DFT results

r2SCAN meta-GGA run on orthorhombic BaCa2WN4 (#31) (remark: signs depend on the cell's orientation) finished: electrons' part of the Pockels coefficient (r33) = 1.56 pm/V, electrons' part of the Pockels coefficient (r51) = -1.31 pm/V, electrons' part of the Pockels coefficient (r42) = -1.16 pm/V, electrons' part of the Pockels coefficient (r13) = -1.28 pm/V, electrons' part of the Pockels coefficient (r23) = -1.18 pm/V
r2SCAN meta-GGA run on tetragonal Ag3MnS4 (#121) finished: nearest neighbours (Mn–S) = 2.16 Å, nearest neighbours (Ag–S) = 2.50 Å
r2SCAN meta-GGA run on rorisite (CaClF), at 600 K finished: lattice thermal conductivity (a) = 2.2 W/(m K), lattice thermal conductivity (b) = 2.2 W/(m K), lattice thermal conductivity (c) = 1.1 W/(m K)
r2SCAN+rVV10 run on Pd(111) deposited on Sn-terminated CaSnO3(010) finished: spacing = 1.97 Å
HSEsol run on tetragonal Sr2NbO4 (#139), +2% uniaxial strain along [110], other dimensions held finished: density of states within about 0.2 eV of the Fermi level = 0.270 states/eV per atom, energy relative to the unstrained cell = 3.810 meV/atom, uniaxial stress, positive in tension = 4.162 GPa
HSE03 run on rhombohedral CaMgPH (#166), +2% biaxial strain in the (11-20) plane finished: lowest optical phonon at the zone centre (negative if imaginary) = 113.0 cm⁻¹
r2SCAN meta-GGA run on tetragonal Ag3CuS2 (#88) finished: mean electron effective mass = 0.50 m_e
r2SCAN meta-GGA run on orthorhombic BaNi2Ge (#59) finished: unscreened plasma energy of free electrons = 3.49 eV, least unscreened plasma energy over polarisations = 1.37 eV, lowest plasmon = 11.43 eV, plasmonic quality −ε1/ε2 at 633 nm = 0.11, sunlight absorbed by an opaque piece = 47 %, daylight through a 10 nm film = 35 %
r2SCAN meta-GGA run on Na3Sm2TmS6 (C2/m) finished: electron density of states mass = 1.4 m_e, effective density of conduction states at 300 K = 4.1e+19 per cm³, distance to the next conduction band = 0.39 eV, hole mass = 1.2 m_e, hole density of states mass = 2.5 m_e, effective density of valence states at 300 K = 9.6e+19 per cm³
r2SCAN meta-GGA run on monoclinic MgPd2Cu2 (#12) finished: volume = 13.9 Å³/atom
DFT (PBEsol) run on tetragonal NaCdPTe4 (#82) finished: mean electron effective mass = 1.78 m_e
HSE06 hybrid DFT run on RuPd2NiGe2 (P-4m2), +1% uniaxial strain along [001] finished: lowest optical phonon at the zone centre (negative if imaginary) = 82.01 cm⁻¹
r2SCAN meta-GGA run on monoclinic AlAsO4 (#14) finished: volume = 11.4 Å³/atom; vs measured: AlAsO4 (P3121): volume = 13.66 Å³/atom (diffraction)
HSE06 hybrid DFT run on In6WO12 (R-3) finished: volume = 12.3 Å³/atom; vs measured: volume = 12.19 Å³/atom (diffraction)
r2SCAN meta-GGA run on orthorhombic TiCu5Zn6 (#71) finished: field gradient Vzz (Ti) = -1.11 ×10²¹ V/m², field gradient's asymmetry (Ti) = 0.18, quadrupole coupling size (Ti) = 6.64 MHz, highest NQR line (Ti) = 1.42 MHz
r2SCAN+rVV10 shifted to the HSE06 gap run on tetragonal CsNa2Pb2Br7 (#139) finished: refractive index at 589 nm (across c) = 2.26, refractive index at 589 nm (along c) = 2.11
HSE06 + SOC run on monoclinic SrBiCuSe3 (#11), hole carriers finished: highest power factor over relaxation time (300 K) = 13 ×10¹⁰ W/(m K² s), highest power factor over relaxation time (600 K) = 17 ×10¹⁰ W/(m K² s), highest power factor over relaxation time (900 K) = 19 ×10¹⁰ W/(m K² s)
r2SCAN+rVV10 run on C18H32MnN2O8P2 (P-1) finished: bulk modulus = 19 GPa
r2SCAN meta-GGA run on HfMoAl6 (P4/mmm) finished: plasma frequency = 2.54 eV, rms Fermi velocity = 3.55 ×10⁵ m/s, resistivity times mean free path = 30.4 ×10⁻¹⁶ Ω m², lowest plasma frequency = 2.32 eV, highest plasma frequency = 2.64 eV, resistivity times mean free path along best axis = 28.0 ×10⁻¹⁶ Ω m²
r2SCAN+rVV10 run on monoclinic C14H22O4 (#4) finished: electron mass (along a) = 0.88 m_e, electron mass (along b) = 3.9 m_e, electron mass (normal to the ab plane) = 39 m_e
r2SCAN+rVV10 run on BaMgGa3 (I-4m2) finished: calculated band gap = 0.00 eV
r2SCAN meta-GGA run on monoclinic SrHfSiO5 (#15) finished: electron mass (at 11° from the normal to the ab plane) = 0.73 m_e, electron mass (along b) = 0.94 m_e, electron mass (at 11° from a) = 0.99 m_e
HSE06 hybrid DFT run on orthorhombic In2SnO5 (#63), missing Sn atom (VSn) finished: transition level above valence band (+1/0) = 1.27 eV, transition level below conduction band (+1/0) = 1.66 eV, transition level above valence band (0/-1) = 1.46 eV, transition level below conduction band (0/-1) = 1.47 eV
a dielectric-dependent hybrid + SOC run on KNbO3/YScO3 interface (substrate: SrTiO3(001)) (remark: this method failed a lab check: barrier for electrons) finished: electron barrier from the first layer into the second = 3.781 eV